First-principles data

## NaSi2N3 [Cmc2_1]
r2SCAN results
elastic shear modulus: 125 GPa
Young's modulus: 311 GPa

## RuW2Se4 [P-1]
r2SCAN results
C11: 141 GPa
C12: 12.8 GPa
C13: 4.3 GPa
C22: 138 GPa
C23: 7.5 GPa
C33: 126 GPa

## Mn3B4 [Immm]
AM05 results
average volume per atom: 7.7 Å^3/atom
experiment: volume = 8.24 Å³/atom (diffraction)

## Zr5Ru6Sn [Immm], 99Ru Mössbauer spectrum
r2SCAN results
⟨δ⟩ relative to Ru metal: -0.21 mm/s

## SrSb2Te4 [Cmcm]
r2SCAN+rVV10 results
hull distance: 84 meV/atom
cohesive energy (E_coh): 3.10 eV per atom
mass density: 5.86 g/cm^3
energy of formation including the spin-orbit interaction: -0.580 eV per atom

## Ti4Nb2C3P3 [C2/c]
r2SCAN results
electric field gradient Vzz at Nb: -0.61 ×10²¹ V/m²
Nb-site field-gradient asymmetry parameter: 0.70
magnitude of CQ(Nb): 4.73 MHz
highest Nb NQR frequency: 0.756 MHz

## Sc2FeRu3 [R-3m]
r2SCAN results
absorptive part of the interband relative permittivity at 3 eV: 16
absorptive part of the interband relative permittivity at 5 eV: 9.1

## Y3Co7Cu2 [R-3m]
r2SCAN results
density of states within about 0.4 eV of the Fermi energy: 0.622 states/eV per atom
spin polarization P close to the Fermi level: -38.03 %
max. atomic spin moment ms: 1.636 Bohr magnetons